Computed values

Within r2SCAN, the Cu₂WO₅ (101̄) surface in C2/m (O-terminated, with O beneath, from the bulk band edges) is found to have an E_vac − E_VBM of 6.92 eV.
Within r2SCAN+rVV10, BaPt₂SnBi in P2₁/m is found to have a reflectance (λ = 450 nm) of 38 %, a reflectance (λ = 550 nm) of 48 %, a reflectance (λ = 633 nm) of 57 % and a reflectance (λ = 650 nm) of 58 %.
Within r2SCAN, Y₄PdGe₃ in Pmm2 is found to have an electric field gradient (EFG) Vzz at palladium nuclei of 10.7 ×10²¹ V/m², a η of the EFG at Pd of 0.49, a magnitude of e²qQ/h at the Pd site of 171 MHz and a frequency of the uppermost Pd NQR line of 49.1 MHz.
Li on Sr's site in Sr7Hf(BO3)6 in R-3 (site 18f at 0.04 0.46 0.32) was studied in r2SCAN with HSE06 band edges (remark: further charges may be stable), where its zero-phonon line for electron capture in charge state 0 equals 4.37 eV, its reorganisation energy λ for electron capture by a centre of charge 0 equals 1.41 eV, its ⟨ħω⟩ (e⁻ capture, initial q = 0) equals 82 meV, its lower-bound Huang-Rhys factor for capture of an electron by the defect with charge 0 equals 17.1, its configuration-coordinate crossing-point barrier for electron capture by the 0 charge state equals 1.55 eV and its peak photon energy emitted if electron capture by the 0 charge state is radiative equals 2.96 eV.
Within r2SCAN with HSE06 band edges, the point defect Vac_Si in TiSi₂O₆ in C2/c is found to have an E(2−/−) - E_VBM of 3.45 eV, an E_CBM - E(2−/−) of 1.77 eV, an E(3−/2−) - E_VBM of 4.23 eV, an E_CBM - E(3−/2−) of 0.98 eV, an E(4−/3−) - E_VBM of 4.48 eV and an E_CBM - E(4−/3−) of 0.73 eV.
Zn₂VN₃ in Cmc2₁ was studied in r2SCAN, where its formation energy equals -0.59 eV atom⁻¹.
Au₂ZnSb in C2/m was studied in r2SCAN, where its width of the hyperbolic region equals 0.00 eV and its absorptive part ε2 of the interband dielectric function averaged from 800 to 2500 nm equals 54.
CrPt6Ag in P4/mmm was studied in r2SCAN, where its formation energy equals -0.18 eV atom⁻¹.
Within r2SCAN+rVV10, CsBe₂SbBr₈ in R3̄ is found to have a volume of 29.7 Å³/atom.
ordered ScMg₀.₅Zn₀.₅Pt₂ in R3̄m was studied in r2SCAN, where its N_3d(EF) of Sc in states/(eV·Sc atom) equals 0.54, its N_5d(EF) of Pt in states/(eV·Pt atom) equals 0.27 and its N_3d(EF) of Zn in states/(eV·Zn atom) equals 0.006.
Within r2SCAN+rVV10, rhombohedral Sb in R3̄m (remark: without LO-TO splitting) is found to have a highest-frequency Γ mode without LO–TO splitting of 153 cm^-1. Experimentally, it has a highest zone-centre phonon of 149.2 cm⁻¹ (rhombohedral beta-phase (grey arsenic type), Raman spectroscopy).
Within r2SCAN with HSE06 band edges, a Sm substitutional on Ge in Be$_{2}$GeSiP$_{4}$ in I$\bar{4}$ (growth conditions most conducive to defect formation) is found to have a midgap formation energy of 3.37 eV.
Within r2SCAN+rVV10, C20H24CoN14O4 in P-1 is found to have an elastic constant C44 of 4.7 GPa, an elastic constant C55 of 23.0 GPa, an elastic constant C66 of 4.0 GPa, an elastic constant C14 of 2.1 GPa, an elastic constant C15 of 9.7 GPa and an elastic constant C16 of -1.6 GPa.
CdSiPSb in I2₁2₁2₁ was studied in B3PW91, where its calculated direct gap Eg,dir equals 1.448 eV.
LiTaOF₄ in P4/n was studied in r2SCANh, where its magnetic moment equals 0.00 μ_B/atom.
Pd₅BiSe₂ in I4/mmm was studied in r2SCAN+rVV10, where its interband ε2 at 0.5 eV equals 32, its interband ε2 at 0.75 eV equals 20, its interband ε2 at 1 eV equals 14, its interband ε2 at 1.25 eV equals 13, its interband ε2 at 1.5 eV equals 18 and its interband ε2 at 2 eV equals 23.
TaNiSi in F4̄3m was studied in HSE06, where its volume equals 14.8 Å³/atom.
Co2P5O15 in P2/c was studied in r2SCAN+U, where its average net Bader charge per Co atom equals 1.74 e, its average net Bader charge per P atom equals 3.89 e and its average net Bader charge per O atom equals -1.53 e.
Within a learned potential, amorphous Si48Sr32Sc20 oxide is found to have a mass density ρm of 3.394 g/cm3, a number density n of 69.575 atoms/nm³ and an average cation coordination number of 5.358.
Within r2SCAN+U, Sr₂MnPdO₆ in R3̄m is found to have a volume of 12.4 Å³/atom.
Within r2SCAN, Sr4RhSb in C2/c is found to have an electric field gradient (EFG) Vzz at rhodium nuclei of -6.92 ×10²¹ V/m² and a η of the EFG at Rh of 0.86.
KAuUTe₃ in Cmcm was studied in r2SCAN+rVV10, where its calculated smallest direct band-gap energy Eg,dir equals 0.62 eV and its calculated band gap with SOC equals 0.47 eV.
CoPt in Cmcm was studied in r2SCAN, where its electric field gradient (EFG) Vzz at cobalt nuclei equals 2.71 ×10²¹ V/m², its magnitude of e²qQ/h at the Co site equals 27.6 MHz and its frequency of the uppermost Co NQR line equals 5.52 MHz.
Within r2SCAN+rVV10, a-Ta₁₆Si₈.₆Hf₆.₁O₆₉.₃ (remark: a learned potential made the glass) is found to have a material density of 6.38 g/cm3.